Simulation summary

We ran HSE06 on trigonal Zr-Nb-Mo compound ZrNbMo<sub>4</sub> in P-3m1, no. 164 (remark: without LO-TO splitting) and found that its highest zone-center phonon is 272 cm⁻¹.

We ran r2SCAN+rVV10 on NbMo2Se4S2 in R3m and found that its magnetic moment is 0.00 μB per atom.

We ran HSE06 on PtGa2Cl8 in C2/m and found that its theoretical band gap is 3.80 eV.

When triclinic Ca<sub>6</sub>La<sub>6</sub>ScGa<sub>6</sub>Al<sub>6</sub>Hf<sub>6</sub>SbO<sub>48</sub> in P1, no. 1 is calculated with HSE06, with a core hole and no reference, the mean O 1s binding energy with a core hole in HSE06 is 528.10 eV.

When a neutral Vac<sub>Sc</sub> center (site 3 of 3) in monoclinic YSc<sub>3</sub>In<sub>2</sub>N<sub>6</sub> (yttrium scandium indium nitride) in C2, no. 5 (36-atom cell, chemical potentials of the pure elements) is calculated with PET-OMat-S (machine-learned potential), the formation energy is 8.66 eV.

We ran r2SCAN+rVV10 shifted to the HSE06 gap on triclinic BaAu<sub>2</sub>Te<sub>2</sub>S<sub>6</sub> in P-1, no. 2 and found that its theoretical onset above band gap is 0.16 eV, its onset of direct absorption at 10 per μm is 2.84 eV, its direct absorption at 589 nm is 0.00 per μm and its efficiency of an ideal solar cell 0.5 μm thick by direct absorption is 7.7 %.

We ran r2SCAN on tetragonal Ti-Mo-Rh compound Ti<sub>4</sub>MoRh<sub>3</sub> in I4/mmm, no. 139 and found that its nearest neighbours (Ti–Mo) is 2.67 Å and its nearest neighbours (Ti–Rh) is 2.67 Å.

When orthorhombic MgCd<sub>2</sub>ZnSe<sub>4</sub> (magnesium cadmium zinc selenide) in Amm2, no. 38 is calculated with r2SCAN+D4, the theoretical band gap is 1.56 eV.

When a Ce<sub>Sr</sub> center in orthorhombic SrHfO<sub>3</sub> (strontium hafnium oxide) in Pnma, no. 62 is calculated with r2SCAN with HSE06 band edges (remark: further charges may be stable), the zero phonon line (electron capture at charge +2) is 3.52 eV, the relaxation energy (electron capture at charge +2) is 0.86 eV, the mean phonon energy (electron capture at charge +2) is 58 meV, the lower bound on the Huang Rhys factor (electron capture at charge +2) is 14.8, the classical barrier to nonradiative capture (electron capture at charge +2) is 2.05 eV and the emission peak if radiative (electron capture at charge +2) is 2.66 eV.

When trigonal TaTi<sub>4</sub>CN<sub>4</sub> in P3m1, no. 156 is calculated with SevenNet-0 (machine-learned potential), the lowest optical phonon at the zone centre (negative if imaginary) is 69.27 cm⁻¹.

We ran rVV10 on trigonal ZrTi<sub>2</sub>Te<sub>6</sub> (zirconium titanium telluride) in P-31m, no. 162 and found that its lattice constant a is 6.759 Å, its lattice constant c is 6.638 Å, its density is 6.023 g/cm³ and its mean distance to the nearest neighbour is 2.829 Å.

When rocksalt ThSe is calculated with r2SCAN+rVV10, the states at Fermi level with spin-orbit coupling is 0.70 per eV per atom.

We ran r2SCAN on monoclinic Na<sub>2</sub>Lu(CO<sub>3</sub>)(PO<sub>4</sub>) in P2<sub>1</sub>/m, no. 11 and found that its electron mass (along a) is 0.52 m_e, its electron mass (along b) is 0.58 m_e and its electron mass (along c) is 0.67 m_e.

When tetragonal Ba<sub>2</sub>OTe in P4/nmm, no. 129 is calculated with r2SCAN, the magnetic moment is 0.00 μB per atom.

When an As<sub>Si</sub> center in tetragonal Ba<sub>13</sub>Sn<sub>8</sub>Si<sub>6</sub>As<sub>22</sub> in I-42m, no. 121 (defect at 4d (0, 0.5, 0.25), synthesis conditions under which it forms most readily) is calculated with r2SCAN+rVV10 with HSE06 band edges, the formation energy with Fermi level in mid gap is 0.94 eV.

We ran r2SCAN on trigonal CdHgZn<sub>6</sub>Te<sub>8</sub> (cadmium mercury zinc telluride) in P3m1, no. 156 and found that its lowest optical phonon at the zone centre (negative if imaginary) is 15.69 cm⁻¹.

We ran r2SCAN on tetragonal Ti-Mn-Co compound Ti<sub>3</sub>Mn<sub>2</sub>Co in P4/mmm, no. 123 and found that its field gradient Vzz (Mn) is 0.97 ×10²¹ V/m², its field gradient's asymmetry (Mn) is 0.00, its quadrupole coupling size (Mn) is 7.75 MHz, its highest NQR line (Mn) is 2.32 MHz, its field gradient Vzz (Co) is -2.38 ×10²¹ V/m² and its field gradient's asymmetry (Co) is 0.00.

We ran r2SCAN on BaCaNb4O12 in P4/mmm (remark: has imaginary modes; without LO-TO splitting) and found that its highest zone-center phonon is 932 cm⁻¹.

We ran r2SCAN on rhombohedral Cs<sub>3</sub>RbPb<sub>5</sub>Po(CO<sub>3</sub>)<sub>4</sub>F<sub>4</sub> in R3m, no. 160 and found that its volume is 19.3 Å³ per atom.

We ran r2SCAN on KLi4Ag3F12 in Im-3 and found that its formation energy is -2.25 eV per atom.

We ran r2SCAN+U on monoclinic Fe<sub>2</sub>MoO<sub>6</sub> (iron molybdenum oxide) in C2, no. 5 and found that its theoretical band gap is 2.13 eV.

When Pt5Ga in P-62m is calculated with PBEsol (remark: without LO-TO splitting), the highest zone-center phonon is 185 cm⁻¹.

We ran r2SCAN+DMFT at 600 K with a fixed double counting on ZnNi3B2 in C2/m, #12 and found that its magnetic ions' share of the states at the poorer edge of the gap by DMFT, taken as 0 if there is no gap or a wide band sets it is 0.00 %.

When H on O's site in amorphous InGaZnO4 (mean over sites) is calculated with HSE06 (remark: this method missed its lab check; a learned potential made the glass; only 1 of 6 sites gave a value), the vertical level above valence band (charge -1 to 0) is 1.46 eV and the vertical level below conduction band (charge -1 to 0) is 1.31 eV.

When cubic Sr<sub>2</sub>FeRuO<sub>6</sub> (strontium iron ruthenium oxide) in Fm-3m, no. 225 is calculated with r2SCAN+U, the distance to the next valence band of its spin is 0.02 eV.

When p-type conduction in orthorhombic CaGaB<sub>3</sub>O<sub>7</sub> in Cmme, no. 67 is calculated with r2SCAN + spin-orbit coupling, the Seebeck coefficient at 300 K (doping 1e+18 per cm³) is 589 μV/K, the Seebeck coefficient at 300 K (doping 1e+19 per cm³) is 393 μV/K, the Seebeck coefficient at 300 K (doping 1e+20 per cm³) is 219 μV/K and the Seebeck coefficient at 300 K (doping 1e+21 per cm³) is 114 μV/K.

When PaTiI6 in P-31m is calculated with r2SCAN+U+rVV10, the rms displacement along one axis at 298 K (Pa) is 0.143 Å, the rms displacement along one axis at 298 K (Ti) is 0.147 Å and the rms displacement along one axis at 298 K (I) is 0.170 Å.

We ran r2SCAN on tetragonal Hf-Tc-Sn compound HfTcSn in I4/mmm, no. 139 and found that its mean interband ε2 from 800 to 2500 nm is 15.

We ran r2SCAN on orthorhombic Ca-Zn compound CaZn<sub>3</sub> in Cmcm, no. 63 and found that its theoretical band gap is 0.00 eV.

We ran r2SCAN on orthorhombic Y-Mg-Rh-In compound YMgRhIn<sub>3</sub> in Pmma, no. 51 and found that its absorption of a small sphere in water (400 to 700 nm) is 14 μm²/μm³ and its absorption of a small sphere in water (700 to 1350 nm) is 3.9 μm²/μm³.

Measurements on KAsSe2 (P1) find a volume of 30.79 Å³/atom (diffraction). We ran PBEsol on KAsSe2 in Cc and found that its volume is 30.7 Å³ per atom.

We ran r2SCAN+rVV10 with HSE06 band edges on a F<sub>S</sub> center in 2H-MoS<sub>2</sub> in P6<sub>3</sub>/mmc, no. 194 (optimal growth conditions for forming the defect) (remark: The perfect crystal gains by a distortion that a defect or a carrier set off in another calculation, so it is probably unstable at 0 K, and these numbers are for the undistorted form) and found that its formation energy with Fermi level at valence band top (charge +1) is 0.66 eV, its formation energy with Fermi level at valence band top (charge 0) is 1.37 eV and its formation energy with Fermi level at valence band top (charge -1) is 2.71 eV.